Q: What does r2SCAN + SOC give for Ca3GeTe4 (space group Pmn21)?
A: The spin-orbit-induced spin splitting in the valence band is 15 meV, the valence-band spin-splitting strength α_v is 0.36 eV Å and the conduction band spin-splitting energy is 7 meV.

Task: estimate the r2SCAN shifted to the HSE06 gap result for Bi₃Ra₄LiO₁₂ (space group Im-3m).
Answer: refractive index n (λ → ∞) 2.18, high-frequency dielectric constant 4.74, index of refraction at 589 nm 2.50, threshold energy for direct absorption of 1 per micrometer 2.11 eV, calculated E_onset − E_g 0.31 eV and threshold energy for direct absorption of 10 per micrometer 3.05 eV

Q: What does r2SCAN give for η2-AlCu (space group C2/m)?
A: The unscreened Drude plasma frequency ħω_p is 6.81 eV, the unscreened plasma energy (minimum over polarisation directions) is 5.88 eV, the lowest plasmon excitation energy is 16.55 eV, the solar absorptivity of the opaque material is 35 %, the T_vis of a 10 nm film is 19 % and the energy width ΔE of the hyperbolic window is 0.00 eV.

Task: estimate the r2SCAN+rVV10 result for C₁₆H₁₂MnN₈ (space group C2/c) (remark: without LO-TO splitting).
Answer: highest Γ-point phonon frequency 3193 cm^-1

Q: What does HSE12+SOC give for a (010) film of PbO2 (about 15 Å thick, with S for the outermost O)?
A: The calculated band gap is 0.00 eV.

Task: estimate the r2SCAN shifted to the HSE06 gap result for Ag2BiSbSe4 (space group Imma).
Answer: refractive index n (λ → ∞) 4.41, high-frequency dielectric constant 19.5, index of refraction at 589 nm 6.03, optical anisotropy Δn in the long-wavelength limit 0.080, birefringence Δn at 589 nm 0.246 and threshold energy for direct absorption of 1 per micrometer 1.50 eV

Q: What does HISS give for the (110) facet of Al₃Mn₄Ta (space group P4/mmm) (6.3 Å thick layer) (remark: doubtful)?
A: The average DOS within approximately ±0.2 eV of the Fermi level is 0.312 states/eV per atom and the DOS spin polarization near E_F is -26.36 %.

Q: What does HSE06 give for a mercury self-interstitial in Hg₃Se₂Cl₂ (space group I2₁3) (remark: further charges may be stable)?
A: The (2+/0) transition level above the valence band is 2.26 eV and the (2+/0) transition level below the conduction band is 0.62 eV.

Task: estimate the PBEsol result for Zn₃MgS₃Te (space group Pmn2₁).
Answer: direction-averaged hole mass m_h (harmonic mean) 0.441 m_e, modulus of rigidity (Hill average) 25.10 GPa, isotropic Young's modulus in the Voigt–Reuss–Hill (VRH) scheme 66.60 GPa, ν (Hill average) 0.327 and aggregate compressional wave velocity V_P 4.828 km/s

Task: estimate the r2SCAN result for Rb₃Cs₂F₅ (space group C2/m).
Answer: V_zz at the Cs nucleus 1.37 ×10²¹ V/m², (V_xx − V_yy)/V_zz at the Cs site 0.36, Cs NQCC (absolute value) 0.113 MHz and position of the highest-frequency peak in the cesium NQR spectrum 0.024 MHz

Q: What does PET-OMAD-S (machine-learned potential) give for AlGa₃Ba (space group I4mm)?
A: The modulus of rigidity (Hill average) is 27.66 GPa, the isotropic Young's modulus in the Voigt–Reuss–Hill (VRH) scheme is 70.11 GPa, the C11 is 72.74 GPa, the C12 is 35.37 GPa, the C13 is 37.97 GPa and the C33 is 85.49 GPa.

Q: What does r2SCAN give for beta-NaLiSO4 (space group P31c) (remark: signs depend on the cell's orientation)?
A: The piezo constant e11 is -0.09 C/m2, the piezo constant e15 is 0.00 C/m2, the piezo constant e31 is -0.03 C/m2 and the piezo constant e33 is -0.11 C/m2.

When Ag2GeS3 (Cmc21) is measured, the volume is 22.06 Å³/atom (diffraction).
Q: What does MS2 give for Ag₂GeS₃ (space group Cmc2₁)?
A: The cell volume per atom is 22.1 Å3/atom.

Task: estimate the r2SCAN + SOC result for hole-type charge carriers in famatinite-type Cu₃AsSe₄ (remark: The undoped crystal's own electrons and holes change the coefficient by 10 μV/K or more up to 10²¹ per cm³ at 300 K, up to 10²¹ at 600 K and up to 10²¹ at 900 K, and the second set's often at heavier doping and lower temperature too. Those values hang on the overlap, and on giving electrons and holes the same relaxation time. r2SCAN can close a real gap. HSE06 gives these bands no gap).
Answer: peak thermoelectric power factor per relaxation time at 300 K 4.4 ×10¹⁰ W/(m K² s), peak thermoelectric power factor per relaxation time at 600 K 15 ×10¹⁰ W/(m K² s) and peak thermoelectric power factor per relaxation time at 900 K 26 ×10¹⁰ W/(m K² s)

Q: What does r2SCAN give for PtCoFe₄Si₂ (space group P-4m2)?
A: The small-sphere absorption in water over the 400–700 nm range is 17 μm²/μm³ and the small-sphere absorption in water over the 700–1350 nm range is 5.3 μm²/μm³.

Task: estimate the r2SCAN result for ZrSe (space group Pnma).
Answer: average Bader volume per Zr atom 16.0 Å^3 and average Bader volume per Se atom 25.1 Å^3

Task: estimate the HSE06 result for NiCaO₃ (space group P6₃/mmc).
Answer: calculated band gap 2.85 eV

Task: estimate the HSE06 result for Cu₇Co (space group Fm-3m) (remark: not the ground state; doubtful).
Answer: modulus of rigidity (Hill average) 56.75 GPa, isotropic Young's modulus in the Voigt–Reuss–Hill (VRH) scheme 148.2 GPa, C11 171.2 GPa, C12 105.5 GPa, C44 81.77 GPa and ν (Hill average) 0.306

Q: What does r2SCAN give for Zn₁₅Cu₂Sc₂ (space group R-3m)?
A: The N_3d(E_F) of Sc in states/(eV·Sc atom) is 1.29, the N_3d(E_F) of Cu in states/(eV·Cu atom) is 0.081 and the N_3d(E_F) of Zn in states/(eV·Zn atom) is 0.009.

Task: estimate the r2SCAN result for Al₂BaSiSe₆ (space group P1) (+1.2% (010) biaxial strain).
Answer: lowest ω_opt(Γ) (< 0 if imaginary) 43.79 cm^-1

Task: estimate the PBEsol result for Au₂InSb (space group Pm) (ε_[010] = -0.75%, uniaxial).
Answer: lowest ω_opt(Γ) (< 0 if imaginary) 39.99 cm^-1

Q: What does PET-OMAD-S (machine-learned potential) give for Al₂PtMo₄Nb (space group Pm)?
A: The heat of formation is -0.22 eV per atom.

Task: estimate the r2SCAN result for the (010) surface of MnP-type WP (space group Pnma) (4.8 Å film).
Answer: γ_surf 2.08 J/m^2

Task: estimate the r2SCAN result for Zr2MnGe2 (space group C2/m).
Answer: largest sphere-integrated spin magnetic moment 3.18 Bohr magnetons